Simulation summary

Compound & Symmetry & Case & experiment & Functional & Remark & Result \\
\hline
RhGa$_{3}$ & P4$_{2}$/mnm & - & formation enthalpy -179 kJ/mol (by direct synthesis calorimetry) & BLYP & - & formation energy from the elements -0.36 eV/atom \\
C49 ZrSi$_{2}$ & - & As in dilute solid solution & - & DFT-r2SCAN & it replaces Si; with a chemical potential of -0.01 eV for the replaced atom & dissolution energy from the elemental solute 0.04 eV \\
Mg$_{2}$Pd$_{2}$Al & Immm & - & - & DFT-PBEsol & - & average volume per atom 17.2 Å³/atom \\
Rb$_{2}$PuTa$_{3}$O$_{12}$ & R$\bar{3}$m & - & - & r²SCAN+U & - & hull distance 50 meV atom⁻¹; ρ$_{calc}$ 6.52 g/cm3 \\
ScPtCoIn & F-43m & - & - & PBEsol+DMFT & - & largest screened d-shell local moment in the paramagnetic phase 1.038 Bohr magnetons; largest instantaneous d-shell magnetic moment 1.624 Bohr magnetons; mass enhancement m*/m 3.613 \\
Ba$_{3}$ScMo$_{2}$O$_{9}$ & Cm & - & - & r²SCAN+U & - & incompressibility 157 GPa \\
MnPt$_{2}$Sn$_{4}$ & R$\bar{3}$m & - & - & DFT-r2SCAN & - & incompressibility 94 GPa \\
amorphous 83ZrO$_{2}$·17WO$_{3}$ & - & - & - & r²SCAN+rVV10 & a learned potential made the glass & harmonic lattice specific heat C$_{V}$ at 500 K 0.496 J/(g K); harmonic lattice specific heat C$_{V}$ at 600 K 0.513 J/(g K) \\